First-principles data

Experimentally, Ge3Si7 (alloy, Fd-3m) has a highest zone-centre phonon of 499 cm⁻¹ (film, Raman). PET-MAD-S 1.6 (machine-learned potential) gives Ge3Si7 (Imm2) (on the lattice of Sn3Si7) (remark: without LO-TO splitting) a highest phonon wavenumber at q = 0 (without LO–TO splitting) of 439 cm-1.
PET-OMAD-S (machine-learned potential) predicts that InSi5 (P4/mmm) (remark: without LO-TO splitting) has a highest phonon wavenumber at q = 0 (without LO–TO splitting) of 352 cm-1.
r2SCAN+D3(BJ) predicts that CdHg₃O₄ (Pm, No. 6) (ε_biax = -1% in the (010) plane) (remark: without LO-TO splitting) has a highest phonon wavenumber at q = 0 (without LO–TO splitting) of 596 cm-1.
DFT-r2SCAN predicts that CuCNSe (P63mc) (on the lattice of CuCNS) (remark: without LO-TO splitting) has a highest phonon wavenumber at q = 0 (without LO–TO splitting) of 2288 cm-1.
PET-OMat-S (machine-learned potential) gives MoN₄TiV₂ (P3m1, No. 156) (remark: without LO-TO splitting) a highest phonon wavenumber at q = 0 (without LO–TO splitting) of 652 cm-1.
PET-OMat-S (machine-learned potential) predicts that Al₂MgPt₉ (P-3m1, No. 164) (remark: without LO-TO splitting) has a highest phonon wavenumber at q = 0 (without LO–TO splitting) of 281 cm-1.
PET-OMAD-S (machine-learned potential) gives Al₂S₄Sr (I422, No. 97) (remark: without LO-TO splitting) a highest phonon wavenumber at q = 0 (without LO–TO splitting) of 499 cm-1.
DFT-r2SCAN gives Mg₂N₂Zn (I4/mmm, No. 139) (remark: without LO-TO splitting) a highest phonon wavenumber at q = 0 (without LO–TO splitting) of 739 cm-1.
DFT-PBEsol gives Al₂CoCu₃ (Cmmm, No. 65) (remark: without LO-TO splitting) a highest phonon wavenumber at q = 0 (without LO–TO splitting) of 338 cm-1.
In the lab, AlN (F-43m) shows a highest zone-centre phonon of 646 cm⁻¹ (film, infrared spectroscopic ellipsometry). DFT-PBEsol gives rock-salt AlN (ε_biax = -1.2% in the (001) plane) (remark: without LO-TO splitting) a highest phonon wavenumber at q = 0 (without LO–TO splitting) of 512 cm-1.
r2SCAN+rVV10 predicts that Cr₂Te₄Zn (Fd-3m, No. 227) (remark: without LO-TO splitting) has a highest phonon wavenumber at q = 0 (without LO–TO splitting) of 263 cm-1.
DFT-r2SCAN predicts that Au₄Ba₂GaIn₂Zn (C222, No. 21) (under biaxial strain of +2% in the (001) plane, other dimensions fixed) (remark: without LO-TO splitting) has a highest phonon wavenumber at q = 0 (without LO–TO splitting) of 141 cm-1.
PET-OMAD-S+D3(BJ) (machine-learned potential) predicts that BiGaO₆S (P312, No. 149) (remark: without LO-TO splitting) has a highest phonon wavenumber at q = 0 (without LO–TO splitting) of 742 cm-1.
DFT-HSE06 gives Cu₅Sr (F-43m, No. 216) (remark: without LO-TO splitting) a highest phonon wavenumber at q = 0 (without LO–TO splitting) of 230 cm-1.
r2SCAN+D3(BJ) predicts that H₄In₃Te₄Tl (P1, No. 1) (remark: without LO-TO splitting) has a highest phonon wavenumber at q = 0 (without LO–TO splitting) of 4342 cm-1.
DFT-PBEsol predicts that AlLiO₄Zn₂ (I-42m, No. 121) (remark: without LO-TO splitting) has a highest phonon wavenumber at q = 0 (without LO–TO splitting) of 699 cm-1.